Cs2Se4TlV [I-42m], P = 1 GPa
functional: DFT-PBEsol
lowest optical phonon at the zone centre (negative if imaginary): 33.74 cm⁻¹
mean electronic relative permittivity: 6.415
long-wavelength refractive index (mean over directions): 2.533

Mg4Ta2O9(0001) [P-3c1] covered by TiTe2(0001) [P-3m1]
functional: r2SCAN+rVV10
remark: this method failed a lab check: work of separation
work of separation: 0.38 J/m²

BaCeF8Tl2 [Pmmm]
functional: DFT-r2SCAN
electrons per atom (filled shells, Tl 6s): 1.9
band centre from the valence band top (filled shells, Tl 6s): -1.85 eV
electrons per atom (filled shells, Tl 6p): 0.4
band centre from the valence band top (filled shells, Tl 6p): -3.05 eV
electrons per atom (filled shells, Ba 5p): 5.9
band centre from the valence band top (filled shells, Ba 5p): -9.79 eV

YB3O6 [Ibam], Si on B's site, site 8j at 0.12 0.31 0
functional: DD-RSH-CAM
transition level above valence band (+1/-1): 6.30 eV
transition level below conduction band (+1/-1): 2.84 eV

KLaTiS4 [P21/m]
functional: r2SCAN+rVV10
field gradient Vzz (K): 0.48 ×10²¹ V/m²
field gradient's asymmetry (K): 0.90
quadrupole coupling size (K): 0.697 MHz
highest NQR line (K): 0.392 MHz
field gradient Vzz (La): 9.77 ×10²¹ V/m²
field gradient's asymmetry (La): 0.50

C10H8O3 [P-1]
functional: r2SCAN+rVV10
nearest neighbours (H–O): 0.98 Å
nearest neighbours (C–H): 1.08 Å
nearest neighbours (C–O): 1.24 Å
nearest neighbours (C–C): 1.35 Å

HfPdAgCd [F-43m]
functional: DFT-r2SCAN
lowest optical phonon at the zone centre (negative if imaginary): 100.0 cm⁻¹

NNbO [I41md]
functional: DFT-r2SCAN
computed band gap: 1.44 eV
observed: NNbO (P21/c): band gap = 2.1 eV (film)